Calculated properties

PBEsol+SOC gives delta-AuSn an electron phonon coupling lambda of 0.49, a three lowest branches share of lambda of 54 %, a superconducting temperature of 0.48 K, a superconducting temperature anisotropic of 0.55 K, a superconducting temperature by McMillan's formula of 0.56 K and a superconducting temperature by Allen and Dynes formula of 0.57 K. As measured, it has a superconducting temperature of 1.25 K (B8_1).

DFT (r2SCAN) predicts that NbPt<sub>12</sub>Sn<sub>3</sub> in P4/mmm, #123 has a states at the Fermi level of 0.29 per eV per atom.

DFT (r2SCAN) predicts that Nb2IrSi2 in C2/m has a states at the Fermi level per eV per atom of its element (Nb 4d) of 0.60, a states at the Fermi level per eV per atom of its element (Ir 5d) of 0.35 and a states at the Fermi level per eV per atom of its element (Si 3p) of 0.076.

hybrid DFT (HSE06) predicts that WAg<sub>2</sub>Cu in I4/mmm, #139 (remark: doubtful: it includes the strain energy of another functional's geometry) has an energy of formation of 1.0 eV/atom.

PBEsol+DMFT predicts that KCaNb<sub>2</sub>O<sub>6</sub> in Cmmm, #65 (+3% shear strain between [010] and [001]) has a largest lasting moment of a d shell in the paramagnet of 0.119 μB, a largest instantaneous moment of a d shell of 1.421 μB and a mass enhancement of the quasiparticles of 1.133.

r2SCAN+rVV10 gives Ba(SCN)Cl·H<sub>2</sub>O in Pnma, #62 a mean Bader basin volume (Cl) of 31.8 Å³.

DFT (r2SCAN) predicts that CaRuIrSi<sub>2</sub> in I-4m2, #119 has a mean Bader charge (Ca) of 1.42 e, a mean Bader charge (Ru) of -0.91 e, a mean Bader charge (Ir) of -1.78 e and a mean Bader charge (Si) of 0.64 e.

DFT (r2SCAN) predicts that Bi<sub>2</sub>WO<sub>6</sub> in C2/m, #12 has an energy of formation of -1.8 eV/atom. As measured, Bi2WO6 (Pca21) has a formation enthalpy of -1441 kJ/mol (oxide-melt solution calorimetry).

DFT (r2SCAN) predicts that TiAl3-type TaNi<sub>3</sub> has a volume of 12 Å³/atom. Experiment gives it a volume of 12.26 Å³/atom (diffraction).

DFT (r2SCAN) predicts that HfPd14Zn in P4/mmm has a mean Bader charge (Hf) of 1.87 e, a mean Bader charge (Pd) of -0.18 e and a mean Bader charge (Zn) of 0.60 e.

DFT (r2SCAN) gives Sc<sub>6</sub>CrTe<sub>2</sub> in P-62m, #189 an electrons per atom (filled shells, Sc 3d) of 1.9, a band centre from the Fermi level (filled shells, Sc 3d) of -1.41 eV, an electrons per atom (filled shells, Cr 3d) of 5.1, a band centre from the Fermi level (filled shells, Cr 3d) of -1.95 eV, an electrons per atom (filled shells, Te 5s) of 1.7 and a band centre from the Fermi level (filled shells, Te 5s) of -12.88 eV.

DFT (r2SCAN) gives CuNi<sub>2</sub>AuIn<sub>2</sub> in Cmmm, #65 (-3% uniaxial strain along [001]) a longest distance from Au to its first shell of neighbours of 3.115 Å and a mean transverse strain of 1.992 %.

r2SCAN+SOC gives electron carriers in Bi<sub>3</sub>ScSe<sub>6</sub> in P2<sub>1</sub>/m, #11 (remark: The undoped crystal's own electrons and holes change the coefficient by 10 μV/K or more up to 10¹⁹ per cm³ at 600 K and up to 10¹⁹ at 900 K, and the second set's often at heavier doping and lower temperature too. Those values hang on the gap, and on giving electrons and holes the same relaxation time. r2SCAN usually makes a gap too narrow. HSE06 gives these bands a gap of 0.56 eV) a Seebeck coefficient at 600 K (doping 1e+18 per cm³) of -222 μV/K, a Seebeck coefficient at 600 K (doping 1e+19 per cm³) of -342 μV/K, a Seebeck coefficient at 600 K (doping 1e+20 per cm³) of -174 μV/K and a Seebeck coefficient at 600 K (doping 1e+21 per cm³) of -10 μV/K.

DFT (r2SCAN) predicts that MgPt6Sb in P4/mmm has a volume of 16 Å³/atom.

r2SCAN+rVV10 predicts that YScO<sub>3</sub> (001) [Pnma] on top of Si (100) [Fd-3m], coincidence cell 3 has a work of separation of 1.42 J/m², a shortest distance across of 1.73 Å and an interface dipole of -2.51 eV.

DFT (r2SCAN) predicts that Na2LiScF6 in P21/c has a distance to the next conduction band of 0.00 eV, a hole mass of 13 m_e, a hole density of states mass of 20 m_e, an effective density of valence states at 300 K of 2.2e+21 per cm³ and a distance to the next valence band of 0.00 eV.

r2SCAN+rVV10 predicts that Tl2HBr3 in C2/c has an electron mass (at 5° from a) of 0.32 m_e, an electron mass (at 5° from the normal to the ab plane) of 0.39 m_e and an electron mass (along b) of 1.3 m_e.

DFT (r2SCAN) predicts that NdCo2Ge2 in I4/mmm has a largest spin moment within a sphere without 4f moments of 1.09 μB.

DFT (r2SCAN) predicts that MgMnZn4 in F-43m has an elastic constant (C11) of 155 GPa, an elastic constant (C12) of 49.3 GPa and an elastic constant (C44) of 73.4 GPa.

PET-OMAD-S+D3(BJ) (machine-learned potential) gives tetradymite-type Sb<sub>2</sub>SeTe<sub>2</sub> (+2.25% shear strain between [1-100] and [0001]) an energy relative to the unstrained cell of 1.565 meV/atom and a shear stress of 0.765 GPa.

DFT (r2SCAN) predicts that Mg<sub>4</sub>In<sub>4</sub>Sn in I4/mmm, #139 has a quadrupole coupling size (In) of 72.2 MHz, a highest NQR line (In) of 11.9 MHz, a field gradient Vzz (Sn) of -11.0 ×10²¹ V/m² and a field gradient's asymmetry (Sn) of 0.00.

hybrid DFT (HSE06) gives Na<sub>2</sub>TlCrF<sub>8</sub> in Cmmm, #65 a computed least direct gap of 3.37 eV and a computed band gap with spin-orbit coupling of 3.30 eV.

DFT (PBEsol) gives Ba<sub>2</sub>CuAg<sub>3</sub>O<sub>4</sub> in C2/m, #12 an energy of formation of -1.2 eV/atom.

DFT (r2SCAN) predicts that Sr<sub>5</sub>Ag<sub>2</sub>O<sub>8</sub> in I4/mmm, #139 has a bulk modulus of 99 GPa.

hybrid DFT (HSE06) predicts that LuAlO<sub>3</sub> in I4/mcm, #140 has an electronic permittivity of 3.85, a refractive index of 1.96, a birefringence of 0.084, a reflectance below the gap of 0.105 and an electronic polarisability of 5.70 Å³ per formula unit. Measurements on LuAlO3 (Pnma) find a refractive index of 1.94 (single crystal, at 365 nm, Ce-activated).

r2SCAN+rVV10 predicts that the NH<sub>4</sub>AgMoS<sub>4</sub> (100) surface in I-4, #82 (outermost layer S, subsurface S and H, from the bulk band edges) has a surface electron affinity of 4.7 eV.

SCAN predicts that ordered CsMgP<sub>0.5</sub>As<sub>0.5</sub> in P4mm, #99 (remark: doubtful: it includes the strain energy of another functional's geometry) has an energy of formation of -0.8 eV/atom.

r2SCAN+rVV10 with HSE06 band edges predicts that the point defect Sn<sub>In</sub> in ordered CuInTe<sub>1.5</sub>S<sub>0.5</sub> in C2, #5 has a zero phonon line (hole capture at charge 0) of 0.69 eV, a relaxation energy (hole capture at charge 0) of 0.22 eV, a mean phonon energy (hole capture at charge 0) of 18 meV, a lower bound on the Huang Rhys factor (hole capture at charge 0) of 12.4, a classical barrier to nonradiative capture (hole capture at charge 0) of 0.25 eV and an emission peak if radiative (hole capture at charge 0) of 0.47 eV.

r2SCAN with HSE06 band edges gives the point defect P<sub>Si</sub> in ordered CaZr<sub>0.5</sub>Ti<sub>0.5</sub>SiO<sub>5</sub> in P-1, #2 (in the growth that favours it most) (remark: further charges may be stable) a formation energy with Fermi level in mid gap of -0.87 eV.

r2SCAN+rVV10 gives Na<sub>2</sub>DyBiSe<sub>4</sub> in P2/m, #10 an energy of formation of -1.4 eV/atom.

DFT (r2SCAN) gives ScAg4 in I4/m a resistivity at 300 K (a) of 10 μΩ cm and a resistivity at 300 K (c) of 9.5 μΩ cm.

r2SCAN+rVV10 predicts that TiMo3Se6Te2 in Imm2 (at 4 GPa) has a density of states within about 0.4 eV of the Fermi level of 0.382 states/eV per atom.